At the DFT (PBEsol) level, tetragonal Ti8AsP3Sb4 in I4/mmm shows a lowest optical phonon at the zone centre (negative if imaginary) of -91.68 cm⁻¹. At the DFT (PBEsol) level, CaMg2Se3 in Immm shows a lowest optical phonon at the zone centre (negative if imaginary) of 89.95 cm⁻¹, a mean electronic relative permittivity of 6.452 and a long-wavelength refractive index (mean over directions) of 2.540. At the DFT (PBEsol) level, Cd2ZnSe3 in P3m1 shows a lowest optical phonon at the zone centre (negative if imaginary) of 31.05 cm⁻¹, a mean lattice thermal conductivity at 300 K of 5.022 W/(m K), a lattice thermal conductivity across the c axis at 300 K of 4.909 W/(m K), a lattice thermal conductivity along the c axis at 300 K of 5.250 W/(m K) and a mean lattice thermal conductivity at 300 K with a single isotope of each element of 5.133 W/(m K). Measurements on Cd2ZnSe3 (alloy, P63mc) find a thermal conductivity of 2.449 W/(m K) (295 K, photopyroelectric diffusivity and effusivity). At the r²SCAN+rVV10 level, monoclinic PtSBr2 in P21/m (+2% biaxial strain parallel to (100)) shows a lowest optical phonon at the zone centre (negative if imaginary) of 36.35 cm⁻¹. According to DFT (PBEsol), ScIn3AlN5 in R3m (+3% uniaxial strain along [1-100], other dimensions held) has a lowest optical phonon at the zone centre (negative if imaginary) of 55.72 cm⁻¹. At the rVV10 level, ScGe2SbSe5 in P3m1 shows a lowest optical phonon at the zone centre (negative if imaginary) of 30.42 cm⁻¹. According to WC, W2N in P63/mmc has a lowest optical phonon at the zone centre (negative if imaginary) of 45.88 cm⁻¹. At the rVV10 level, trigonal In2Bi2Se5 in P-3m1 (-1.5% biaxial strain parallel to (0001)) shows a lowest optical phonon at the zone centre (negative if imaginary) of -39.41 cm⁻¹. At the HSE12s level, NbRuCo2 in P4/mmm shows a lowest optical phonon at the zone centre (negative if imaginary) of 184.3 cm⁻¹. At the DFT (r2SCAN) level, Cs2PdH4 in P42/mnm (+3.6% uniaxial strain along [001]) shows a lowest optical phonon at the zone centre (negative if imaginary) of 31.46 cm⁻¹, a mean electronic relative permittivity of 2.757, a long-wavelength refractive index (mean over directions) of 1.661 and a birefringence (extraordinary less ordinary index) of 0.019. According to DFT (PBEsol), tetragonal CdCu4 in I4/m has a lowest optical phonon at the zone centre (negative if imaginary) of 121.5 cm⁻¹. According to DFT (PBEsol), rhombohedral Ba2SrNb2O8 in R-3m has a lowest optical phonon at the zone centre (negative if imaginary) of -59.65 cm⁻¹, a mean electronic relative permittivity of 3.841, a long-wavelength refractive index (mean over directions) of 1.960 and a birefringence (extraordinary less ordinary index) of 0.051.